First-principles data

| compound | space group | case | theory | remark | bulk modulus [GPa] | lab value |
|---|---|---|---|---|---|---|
| EuIrAl3 | I4mm | - | DFT (r2SCAN) | - | 87 | - |
| KInTe2 | I4/mcm | - | PET-OMAD-S (machine-learned potential) | - | 18 | - |
| BeIn2I4 | P2_1 | - | r2SCAN+rVV10 | - | 14 | - |
| FeVO3 | Pna2_1 | - | r2SCAN+U | - | 201 | - |
| antifluorite Mg2Sn | Fm-3m | - | DFT-PBEsol | doubtful: differences from other cells or methods may come from unequal k-meshes, smearings or other settings | 44 | bulk modulus = 41 GPa |
| ordered Sr0.75Ca0.25 | Pm-3m | - | PET-OMAD-S (machine-learned potential) | - | 13 | - |
| CuAu-type NaBi | - | - | PET-OMAD-S (machine-learned potential) | - | 30 | - |
| AgCd | Pm-3m | - | DFT-PBEsol | - | 97 | - |
| Ir2Sn3Bi3 | R-3 | - | DFT (r2SCAN) | - | 82 | - |
| FeNiGe | P-62m | - | DFT (r2SCAN) | - | 156 | - |
| MgO | Fm-3m | - | DFT-PBEsol | - | 161 | bulk modulus = 160.3 GPa (isothermal) |
| CoScO3 | Pnma | - | r2SCAN+U | - | 238 | - |
| Ta7Os2Sn | R-3m | - | DFT (r2SCAN) | - | 235 | - |
| Li2GeN2 | I4/mmm | - | PET-MAD-S 1.6 (machine-learned potential) | - | 45 | - |
| matlockite-type BaFI | P4/nmm | - | PET-OMAD-S (machine-learned potential) | - | 29 | bulk modulus = 47 GPa |
| MoSTe | F-43m | - | DFT-PBEsol | - | 62 | - |
| Na2Zn | I4/mcm | - | optB88-vdW | - | 22 | - |
| rock-salt ScSb | Fm-3m | at 4.5 GPa | DFT-PBEsol | - | 89 | ScSb (Fm-3m): bulk modulus = 58 GPa (powder, synchrotron X-ray diffraction under pressure) |
| TaNiB | Cmcm | - | DFT (r2SCAN) | - | 273 | - |
| Ra2ZnN2 | I4/mmm | - | r2SCAN+rVV10 | - | 57 | - |
| ordered AlAs0.5P0.5 | R-3m | - | DFT-PBEsol | - | 98 | - |
| argutite (GeO2) | - | -3.6% (001) biaxial strain | DFT-PBEsol | - | 297 | unstrained GeO2 (rutile structure, P42/mnm): bulk modulus = 257.6 GPa (298 K, adiabatic) |
| ilmenite-type LiAsO3 | - | - | r2SCAN+rVV10 | - | 112 | - |
| CaRh4As3 | P4/mmm | - | DFT (r2SCAN) | - | 133 | - |
| TiWAlC | P6_3mc | - | DFT-PBEsol | - | 188 | - |
| tetragonal PbTiO3 | - | - | DFT-PBEsol | - | 74 | bulk modulus = 88 GPa (tetragonal perovskite, single crystal, Brillouin light scattering) |
| Ti3Ru3BeGe2 | P-62m | - | DFT (r2SCAN) | - | 205 | - |
| BaHgPb | P-6m2 | - | DFT (r2SCAN) | - | 33 | - |
| VTaSi2 | R-3m | - | MACE-MPA-0 (machine-learned potential) | - | 122 | - |
| delafossite AgInO2 | R-3m | - | DFT-PBEsol | - | 125 | - |
| ordered Cd0.5Hg0.5S0.5Se0.5 | P3m1 | - | WC | - | 59 | - |
| K2NaInBi2 | Ibam | - | r2SCAN+rVV10 | - | 19 | - |